[PET-OMat-S (machine-learned potential)] CaAg2Te2 (P-3m1): lowest zone-center optical phonon frequency (negative if imaginary) = 34.85 1/cm
[PET-MAD-S 1.6 (machine-learned potential)] Rh2PdSn (I4/mmm): lowest zone-center optical phonon frequency (negative if imaginary) = 148.6 1/cm
[PBEsol] L12 Ni3Co (Pm-3m), +2.4% biaxial strain in the (001) plane, other dimensions held: lowest zone-center optical phonon frequency (negative if imaginary) = 182.4 1/cm
[r2SCAN] B7P3As2Sb2 (R3m): lowest zone-center optical phonon frequency (negative if imaginary) = 69.33 1/cm, direction-averaged lattice contribution to the thermal conductivity at 300 K = 149.7 W/(m·K), lattice thermal conductivity κ_⊥ (normal to c) at 300 K = 197.8 W/(m·K), lattice thermal conductivity κ_L along c at 300 K = 53.42 W/(m·K), mean κ_lat of the monoisotopic crystal at T = 300 K = 172.8 W/(m·K)
[PBEsol] GeSiO4 (Cmmm): lowest zone-center optical phonon frequency (negative if imaginary) = 181.5 1/cm, direction-averaged lattice contribution to the thermal conductivity at 300 K = 48.62 W/(m·K), mean κ_lat of the monoisotopic crystal at T = 300 K = 51.00 W/(m·K)
[r2SCAN] CsLuRuH6 (F-43m): lowest zone-center optical phonon frequency (negative if imaginary) = -288.8 1/cm, direction-averaged optical dielectric constant = 5.186, orientationally averaged refractive index in the long-wavelength limit = 2.277, birefringence (n_e − n_o) = 0.000
[PBEsol] SiSn (Pmm2): lowest zone-center optical phonon frequency (negative if imaginary) = 57.56 1/cm, direction-averaged lattice contribution to the thermal conductivity at 300 K = 26.57 W/(m·K), mean κ_lat of the monoisotopic crystal at T = 300 K = 29.17 W/(m·K)
[PET-OMAD-S (machine-learned potential)] Ta3Mg (P4/mmm), on the lattice of Ta3In: lowest zone-center optical phonon frequency (negative if imaginary) = 109.0 1/cm
[PBEsol] SrSb2SnO6 (R3), +1.5% uniaxial strain along [0001]: lowest zone-center optical phonon frequency (negative if imaginary) = 60.63 1/cm, direction-averaged optical dielectric constant = 4.227, orientationally averaged refractive index in the long-wavelength limit = 2.056, birefringence (n_e − n_o) = -0.064
[PBEsol] LiTlCl2 (Cmcm), +3% biaxial strain in the (010) plane, other dimensions held: lowest zone-center optical phonon frequency (negative if imaginary) = -32.78 1/cm, direction-averaged optical dielectric constant = 3.615, orientationally averaged refractive index in the long-wavelength limit = 1.901
[PBEsol] ScInS2 (P63/mmc), -1.5% biaxial strain in the (0001) plane: lowest zone-center optical phonon frequency (negative if imaginary) = 37.04 1/cm
[rVV10] POFCl2 (P21/c), at 4 GPa: lowest zone-center optical phonon frequency (negative if imaginary) = 51.10 1/cm
[PBEsol] KTl2TaO4 (Cm), -1% biaxial strain in the (001) plane: lowest zone-center optical phonon frequency (negative if imaginary) = 22.90 1/cm, direction-averaged optical dielectric constant = 4.244, orientationally averaged refractive index in the long-wavelength limit = 2.060
[PBEsol] In2TeS (Pmn21), +2.4% uniaxial strain along [001]: lowest zone-center optical phonon frequency (negative if imaginary) = 32.53 1/cm, direction-averaged lattice contribution to the thermal conductivity at 300 K = 1.526 W/(m·K), mean κ_lat of the monoisotopic crystal at T = 300 K = 1.531 W/(m·K)
[PBEsol] Be2PN3 (Cmc21): lowest zone-center optical phonon frequency (negative if imaginary) = 315.7 1/cm, direction-averaged optical dielectric constant = 4.673, direction-averaged lattice contribution to the thermal conductivity at 300 K = 131.0 W/(m·K), mean κ_lat of the monoisotopic crystal at T = 300 K = 131.3 W/(m·K), orientationally averaged refractive index in the long-wavelength limit = 2.162
[rev-vdW-DF2] HgHO (C2/m): lowest zone-center optical phonon frequency (negative if imaginary) = 25.91 1/cm
[r2SCAN+D3(BJ)-ATM] tin monocarbide (P42/mnm), -0.5% uniaxial strain along [001]: lowest zone-center optical phonon frequency (negative if imaginary) = 47.87 1/cm, direction-averaged optical dielectric constant = 8.757, orientationally averaged refractive index in the long-wavelength limit = 2.959
[PBEsol] Nb4InC2S (P-6m2): lowest zone-center optical phonon frequency (negative if imaginary) = 76.98 1/cm, phonon-limited in-plane resistivity ρ_ab at 300 K = 15.07 μΩ-cm, ρ_c (phonon-limited, 300 K) = 77.47 μΩ-cm, e-ph coupling constant = 0.357, electronic mean free path at T = 300 K = 7.386 nm
[r2SCAN] CaScCu2Ge2 (P-3m1): lowest zone-center optical phonon frequency (negative if imaginary) = 41.34 1/cm
[PBEsol] silicon(IV) oxide (C2221), +4.5% uniaxial strain along [001] (remark: doubtful: two programs disagree under PBEsol): lowest zone-center optical phonon frequency (negative if imaginary) = 25.39 1/cm
[PBEsol] AuNiO2 (R-3m): lowest zone-center optical phonon frequency (negative if imaginary) = 118.8 1/cm
[LDA] TaS2 (R-3m), -0.8% biaxial strain in the (0001) plane: lowest zone-center optical phonon frequency (negative if imaginary) = 232.3 1/cm
[HSE06] CdZn4Se4Te (Imm2), at 2 GPa: lowest zone-center optical phonon frequency (negative if imaginary) = 35.42 1/cm
[HSE06] vanadium aluminium carbide MAX phase, -3% uniaxial strain along [11-20], other dimensions held: lowest zone-center optical phonon frequency (negative if imaginary) = 117.9 1/cm
[LDA] Zn2Hg2SeTe3 (P3m1): lowest zone-center optical phonon frequency (negative if imaginary) = 20.95 1/cm
[PET-OMat-S (machine-learned potential)] LiCu2Sb2 (I4/mmm): lowest zone-center optical phonon frequency (negative if imaginary) = -98.53 1/cm
[MACE-MPA-0+D3(BJ) (machine-learned potential)] elemental nitrogen (C2221), at 1 GPa: lowest zone-center optical phonon frequency (negative if imaginary) = 71.81 1/cm
[PBEsol] TaMo3Ni2 (Fmm2): lowest zone-center optical phonon frequency (negative if imaginary) = 109.1 1/cm
[LDA] dinickel silicide (Fm-3m), on the lattice of Pd2Si: lowest zone-center optical phonon frequency (negative if imaginary) = 146.0 1/cm
[r2SCAN] Al3PAs2 (Imm2): lowest zone-center optical phonon frequency (negative if imaginary) = 104.5 1/cm, direction-averaged lattice contribution to the thermal conductivity at 300 K = 56.42 W/(m·K), mean κ_lat of the monoisotopic crystal at T = 300 K = 56.42 W/(m·K)
[r2SCAN] Li2ScO6I (R-3), at 8 GPa: lowest zone-center optical phonon frequency (negative if imaginary) = 140.8 1/cm, direction-averaged optical dielectric constant = 3.715, orientationally averaged refractive index in the long-wavelength limit = 1.927, birefringence (n_e − n_o) = 0.031
[PBEsol] kotulskite (palladium monotelluride), +1.2% biaxial strain in the (10-10) plane: lowest zone-center optical phonon frequency (negative if imaginary) = 74.90 1/cm, e-ph coupling constant = 0.697, electronic mean free path at T = 300 K = 4.973 nm [expt.: unstrained PdTe (P63/mmc): electron–phonon coupling constant = 0.7 (polycrystal, by McMillan's formula, McMillan formula from Tc and a Debye temperature of 200 K)]